Calculated properties

At the DFT (r2SCAN) level, YCu2Si2 (I4/mmm) shows a ρ_ph(300 K) along the best-conducting direction (r2SCAN) of 9.28 μΩ·cm, a ρ_max/ρ_min over crystal directions in r2SCAN of 1.07, a r2SCAN electron-phonon resistivity at 77 K in the Ziman approximation of 1.22 μΩ·cm, a temperature coefficient of resistivity (TCR) due to electron-phonon scattering at 300 K, calculated with r2SCAN of 0.388 % per K, a Drude momentum relaxation time at T = 300 K calculated with r²SCAN of 19.4 fs and a r2SCAN plasma frequency of 5.10 eV.
According to DFT (r2SCAN), rock-salt LaP (Fm-3m) has an atomic volume of 28 Å³/atom. Experimentally, it has a volume of 27.18 Å³/atom (diffraction).
At the DFT-PBEsol level, GaAl2N3 (P3m1) shows a lowest ω_opt(Γ) (< 0 if imaginary) of 144.6 cm-1, a directionally averaged lattice thermal conductivity κ_L at 300 K of 130.7 W/mK, a κ_L perpendicular to c at 300 K of 157.0 W/mK, a lattice thermal conductivity parallel to c (300 K) of 78.23 W/mK and a direction-averaged lattice contribution to the thermal conductivity at 300 K with every element isotopically pure of 137.9 W/mK.
According to r2SCAN+rVV10, neutral V(S) in KTlPb₂S₃ (Pm) has a neutral vacancy formation energy E_f for the highest-electronegativity element of 1.62 eV and a change in total cell magnetization due to one vacancy of 0.00 μ_B.
At the DFT-PBEsol level, Li₂AuGa (F4̄3m) shows an elastic modulus C44 of 59.59 GPa and a Poisson's ratio ν_H in the Hill approximation of 0.302.
According to PBE+D3, Si(NH₃)H₂I₂ (Pmn2₁) has an atomic volume of 19 Å³/atom.
At the DFT-PBEsol level, GaBAs₂ (R3m) shows a theoretical band-gap energy of 0.2 eV.
According to r2SCAN+U, K2Mn(SO4)2·2H2O (P-1) has a theoretical band-gap energy of 4.8 eV.